[HSE06 hybrid DFT] K2CuMgCl5 [Cmc21, no. 36]: computed band-gap energy = 3.9 eV
[r2SCAN meta-GGA] Ca2Pt3Si [R-3m]: computed band-gap energy = 0.0 eV
[HSE06 hybrid DFT] SnHgS2 [P-3m1, no. 164]: computed band-gap energy = 0.5 eV
[HSE06 hybrid DFT] Rb2CeTe3O12 [R-3m]: computed band-gap energy = 3.4 eV
[HSE12s] EuLiSF [P4/nmm, no. 129]: computed band-gap energy = 3.5 eV
[r2SCAN+rVV10] Tl3Re2OBr10 [I4/mmm, no. 139]: computed band-gap energy = 0.1 eV
[HSE06 hybrid DFT] In5Al2Sb7 [I-4m2, no. 119]: computed band-gap energy = 0.7 eV
[mTASK] MgCd2S3(10-10) surface [P-3m1, no. 164], thickness t = 13.1 Å: computed band-gap energy = 2.1 eV
[HSE06 hybrid DFT] Hf2ZrC3 [Pnma, no. 62]: computed band-gap energy = 0.0 eV
[HSE06 hybrid DFT] C23H15NO [P-1, no. 2]: computed band-gap energy = 1.9 eV
[DFT (PBEsol)] Ga3Al2P5 [C2], (100) surface, 12.9 Å film: computed band-gap energy = 1.0 eV
[HSE06 hybrid DFT] Co3S4 [C2/m, no. 12]: computed band-gap energy = 1.2 eV
[r2SCAN meta-GGA] FePdSb4(010) surface [P21/c, no. 14], thickness t = 6.4 Å: computed band-gap energy = 0.0 eV
[HSE06 hybrid DFT] KGdCl4 [P-1, no. 2]: computed band-gap energy = 5.8 eV
[HSE06 hybrid DFT] Hf2TiNi4Ge4 [Immm, no. 71], under uniaxial strain of +0.8% in the [010] direction: computed band-gap energy = 0.0 eV
[HSE06 hybrid DFT] BaAgSn2S6 [C2/c]: computed band-gap energy = 0.0 eV
[r2SCAN meta-GGA] Al3NPAs [P3m1], -1% uniaxial strain along [1-100]: computed band-gap energy = 0.0 eV
[HSE06 hybrid DFT] GeTe2 [I41/acd, no. 142]: computed band-gap energy = 1.3 eV; vs measured: GeTe2 (phase not stated): optical gap = 0.84 eV (film, annealed at 80 °C, partly crystallised, Tauc plot)
[r2SCAN meta-GGA] GdSnO [P4/nmm, no. 129]: computed band-gap energy = 0.0 eV
[HSE06 hybrid DFT] LiPbLaSe3 [P21/m]: computed band-gap energy = 2.1 eV
[r2SCAN meta-GGA] SrCa2NAs [P4/mmm, no. 123], cell parameters taken from SrCa2NSb: computed band-gap energy = 0.7 eV
[HSE06 hybrid DFT] FrAgMgS2 [Cmme, no. 67]: computed band-gap energy = 3.2 eV
[HSE06 hybrid DFT] MgCd(NO2)4·2H2O [C2/c, no. 15]: computed band-gap energy = 4.5 eV
[SG4] AgGa3Al [P63mc, no. 186]: computed band-gap energy = 0.0 eV
[r2SCAN meta-GGA] Rb2LiRhF6 [Fm-3m, no. 225]: computed band-gap energy = 2.5 eV
[HSE06 hybrid DFT] CuScOSe [P4/nmm, no. 129]: computed band-gap energy = 2.3 eV
[HSE06 hybrid DFT] monoclinic Li2V2(PO4)3: computed band-gap energy = 1.6 eV
[r2SCAN+rVV10] Pb3SeS2 [C2/c]: computed band-gap energy = 0.6 eV
[HSE06 hybrid DFT] enargite Cu3AsS4: computed band-gap energy = 1.0 eV; vs measured: band gap = 1.24 eV
[HSE12] CaZnSn [F-43m, no. 216]: computed band-gap energy = 0.0 eV
[HSE06 hybrid DFT] C32H32N2O3 [C2, no. 5]: computed band-gap energy = 4.4 eV
[HSE06 hybrid DFT] NaHgF3 [Pnma, no. 62]: computed band-gap energy = 2.9 eV